crystal; space group; measured; functional; V/N [Å³ per atom]
ZrGeO4; P4/nbm; ZrGeO4 (I41/a): volume 10.41 Å³/atom (diffraction); r²SCAN+D3(BJ); 10.3
GaLuO3; P63cm; -; r2SCAN; 11.8
orthorhombic NiGe; Pnma; volume 13.40 Å³/atom (diffraction); r2SCAN; 13.3
ZrSc2Y2P3; P21/m; -; r²SCAN+rVV10; 20.8
InWCa2O6; Fm-3m; -; MACE-MPA-0 (machine-learned potential); 13.7
potassium tribromide; R-3m; -; HSE06; 48.1
Au2RbK2CsP2; Pm; -; HSE06; 31.5
TaHfN3; Pcca; -; r2SCAN; 12.1
K3Rb4CsI8; R-3m; -; r²SCAN+rVV10; 47.6
V3NaO7; P1; -; HSE06; 12.7
TiZr2Pb3O9; Cm; -; r2SCAN; 14.0
CdI2-type nickel(IV) oxide; -; -; r²SCAN+rVV10; 9.6
AlAu2Zr; Immm; -; PBEsol; 17.7
CoCu2TeO6; I212121; -; r²SCAN+U+rVV10; 10.9
SrCl2; P63/mmc; SrCl2 (Fm-3m): volume 28.23 Å³/atom (diffraction); SCAN; 24.9
SnIn5Sb2AsTe; P1; -; PBEsol; 33.7